Crystal	Space group	System	Theory	Calculated electronic band gap [eV]	measured
Mn₆TeO₁₂	R-3	-	DFT-HSE06	3.18	-
BaCrP₂O₇	P-1	-	DFT-HSE06	4.67	-
TaSi2	I4/mmm	-	DFT-r2SCAN	0.00	TaSi2 (P6422): band gap = 0 eV (a metal, no gap)
(BaₓSr₁₋ₓ)₂CuO₃ (x = 0.75)	Immm	randomly substituted solid solution	DFT-HSE06	2.63	-